According to r2SCAN, NiTi₂S₄ (nickel titanium sulfide) (No. 8) has a λ_dip (reflectance) of 510 nm and a reflectance at the local minimum of the reflection spectrum of 37 %. At the r2SCAN level, YbCo2Ge2 (I4/mmm) shows a magnetic moment at the Yb site of 0.06 μB. According to r2SCAN with HSE06 band edges, a N-on-O antisite defect in γ-TaON (Wyckoff position 4i (0.36, 0, 0.79), at the chemical potential limit that most favours the defect) has a formation energy in the +3 charge state with the Fermi level at the valence band maximum of 0.25 eV, a formation energy in the +2 charge state with the Fermi level at the valence band maximum of 0.81 eV and a formation energy in the -1 charge state with the Fermi level at the valence band maximum of 2.92 eV. According to PBEsol, Be₂HgZn₂Te₅ (beryllium mercury zinc telluride) (No. 119) (remark: doubtful) has an average ε∞ of 9.662 and an orientationally averaged refractive index in the long-wavelength limit of 3.108. According to r2SCAN, the V-Sn compound V₈Sn (No. 139) has an elastic stiffness C11 of 237 GPa, an elastic stiffness C12 of 148 GPa, an elastic stiffness C13 of 110 GPa, an elastic stiffness C33 of 256 GPa, an elastic stiffness C44 of 69.0 GPa and an elastic stiffness C66 of 65.0 GPa. According to r2SCAN with HSE06 band edges, substitutional F on the O site in α-ZnP₂O₆ (Wyckoff site 8f, x = 0.15, y = 0.26, z = 0.19, optimal growth conditions for forming this defect) has a formation energy with the Fermi level at midgap of 0.60 eV. At the r2SCAN level, SrPd₂Si₂ (strontium palladium silicide) (No. 139) shows a superconducting pairing gap of 0.31 meV, a relative spread of the superconducting gap of 44 %, a λL of 46 nm, a SC coherence length (ξ) of 270 nm, a Sommerfeld constant γ including the electron-phonon factor (1 + λ) of 10 mJ/(K² mol of formula units) and a spin-summed density of states at the Fermi energy of 0.54 per eV per atom. According to r2SCAN, Pd2Zn (P2/m) has a Pd 4d electron count per atom (filled states) of 9.5, an EF-referenced center of mass of the occupied Pd 4d partial DOS of -2.70 eV, a Zn 3d electron count per atom (filled states) of 10 and an EF-referenced center of mass of the occupied Zn 3d partial DOS of -7.12 eV. At the r2SCAN+rVV10 level, SrRbBrCl₂ (No. 127) shows a mean atomic volume of 34.5 Å³ per atom. As measured, unstrained Si (4-layer polytype, P63/mmc) has a highest zone-centre phonon of 516 cm⁻¹ (powder, Raman at room temperature). According to HSE06, 2H-Si (+3% shear deformation between [1-100] and [0001]) (remark: without LO-TO splitting) has a highest phonon wavenumber at q = 0 (without LO–TO splitting) of 524 cm⁻¹. At the r2SCAN level, Mo2Fe3B2 (Cmmm) shows a resistivity–mean free path product along the worst axis of 17.3 ×10⁻¹⁶ Ω m² and a degree of transport spin polarisation of 54 %. According to r2SCAN, RbBe2(BO3)F2 (R-3c) has a static εr of 4.8. Experiment gives Y2S3 (monoclinic, P21/m) a band gap of 2.58 eV. At the HSE06 level, Y₂S₃ (yttrium sulfide) (No. 167) shows a calculated electronic band gap of 3.44 eV. At the r2SCAN+rVV10 level, I41/amd HfSiO4(100) on I-42d AgInSe2(101) shows a work of separation per unit area of 0.44 J m-2, a d_min (film–substrate) of 2.22 Å and an interface dipole potential step ΔV of -0.04 eV. According to r2SCAN, the Ca-Mg-Au compound CaMgAu (No. 62) has a mean atomic volume of 23.5 Å³ per atom. At the r2SCAN+rVV10 level, C₁₀H₁₆MnO₉S (No. 4) shows a ⟨μ_spin(Mn)⟩ including induced moments of 5 μB. According to r2SCAN+rVV10, CsMgRhCl₆ (cesium magnesium rhodium chloride) (No. 149) has an E_hull of 43 meV per atom, a cohesive energy per atom of 3.49 eV/atom and a ρ of 2.97 g/cm3. According to r2SCAN, Be₄GeSi₂BC₃N (No. 160) has a formation energy from the elements of -0.27 eV/atom. According to r2SCAN+U, BiNiO3 (P-1) has an average phonon frequency of the Bi atoms of 123 cm⁻¹, an average phonon frequency of the Ni atoms of 222 cm⁻¹ and an average phonon frequency of the O atoms of 395 cm⁻¹. In experiments on BAs (F-43m), the refractive index is 3.04 (zincblende, at 908 nm). According to an independent-particle absorption spectrum (r2SCAN, shifted to HSE06's gap), cubic BAs (F-43m) has a Δn(ω→0) in the IPA of 0.000, a polarization-dependent absorption edge shift of 0.00 eV, a n(0) (IPA) of 2.90, an ε∞ (IPA) of 8.40 and a calculated absorption onset relative to the band gap of 2.36 eV. According to PBEsol, Rb2SCl6 (Fm-3m) (-0.5% uniaxial strain along [111]) has a minimum optical phonon frequency ω_min at the Γ point (imaginary modes negative) of 53.34 cm⁻¹, an average ε∞ of 3.751, an orientationally averaged refractive index in the long-wavelength limit of 1.937 and an optical birefringence (extraordinary minus ordinary) of 0.006. According to HSEsol, Nb₂CoLaO₇Br (No. 123) ((001)-plane biaxial strain: +1.5%, cell clamped out of plane) has a largest local spin magnetic moment μ_spin of 2.701 μB. According to r2SCAN+SOC, holes in SrVO2(PO4) (P21/c) has a Seebeck coefficient α for a doping density of 1e+18/cm³ at 900 K of 804 μV/K, a Seebeck coefficient α for a doping density of 1e+19/cm³ at 900 K of 606 μV/K, a Seebeck coefficient α for a doping density of 1e+20/cm³ at 900 K of 408 μV/K and a Seebeck coefficient α for a doping density of 1e+21/cm³ at 900 K of 213 μV/K. At the r2SCAN level, La3AlS6 (P3m1) shows a calculated electronic band gap of 1.46 eV.